* K30CdO16 (space group Fmmm): r2SCAN volume per atom 22 A^3/atom
* GaAl2N3 (space group P-3m1): PBEsol volume per atom 9 A^3/atom
* ordered In0.5Ga0.5N (space group R-3m): LDA volume per atom 11 A^3/atom
* fluorite-type LaH2 (space group Fm-3m): r2SCAN volume per atom 15 A^3/atom [observed: volume 15.09 Å³/atom (diffraction)]
* GeH3Cl (space group Cmc21): r2SCAN+D4 volume per atom 16 A^3/atom
* NaAs (space group P212121): r2SCAN volume per atom 24 A^3/atom
* Rb2NO2Br (space group C2): r2SCAN volume per atom 28 A^3/atom
* PaLiF6 (space group Fm-3m): r2SCAN volume per atom 17 A^3/atom
* LiAuTe (space group F-43m): r2SCAN+rVV10 volume per atom 23 A^3/atom
* Cs2CuSb (space group Cmme): HSEsol volume per atom 40 A^3/atom
* ZnBeSeTe (space group P3m1): optB86b-vdW+U volume per atom 23 A^3/atom
* ZnRu2Zr (space group Fm-3m): r2SCAN volume per atom 15 A^3/atom
* Al2NiRh (space group P4/mmm): PBEsol volume per atom 12 A^3/atom
* AlRbAsH (space group P3m1): r2SCAN volume per atom 23 A^3/atom
* LaThGeAs (space group P4/mmm): r2SCAN volume per atom 29 A^3/atom
* BiCmBr6 (space group R-3): r2SCAN+rVV10 volume per atom 37 A^3/atom
* AgNaClBr (space group R3m), +1% biaxial strain in the (0001) plane: MACE-MPA-0 (machine-learned potential) volume per atom 25 A^3/atom
* rock salt KCl (space group Fm-3m): PBE+D4 volume per atom 31 A^3/atom [observed: volume 31.15 Å³/atom (diffraction)]
* Cd2Cl5CN (space group Cm): r2SCAN+rVV10 volume per atom 28 A^3/atom
* BiPbNaSe3 (space group Pm): r2SCAN+rVV10 volume per atom 27 A^3/atom
* InNb2C MAX phase (space group P63/mmc): PET-OMat-S (machine-learned potential) volume per atom 16 A^3/atom
* RhThSb (space group F-43m): r2SCAN volume per atom 25 A^3/atom
* AlIrTi (space group I4mm): PBEsol volume per atom 15 A^3/atom
* Be3IrV2 (space group R-3m): r2SCAN volume per atom 11 A^3/atom
* PbZr (space group P4/mmm): r2SCAN volume per atom 24 A^3/atom
* HfCo2Si2 (space group I4/mmm): PBEsol volume per atom 13 A^3/atom
* BeTe (space group F-43m), -2% uniaxial strain along [111]: CHGNet 0.3.0 (machine-learned potential) volume per atom 22 A^3/atom
* K2P2S6 (space group Immm): optB86b-vdW volume per atom 25 A^3/atom
* rutile GeO2 (space group P42/mnm), started as rutile: LDA volume per atom 9 A^3/atom [observed: volume 9.26 Å³/atom (diffraction)]
* C2N4Cl4 (space group P-1): r2SCAN+D4 volume per atom 19 A^3/atom
* Li3MgPd2Ge2 (space group P3m1): r2SCAN volume per atom 16 A^3/atom
* ReNbO4Cl4 (space group Cm): r2SCAN+rVV10 volume per atom 20 A^3/atom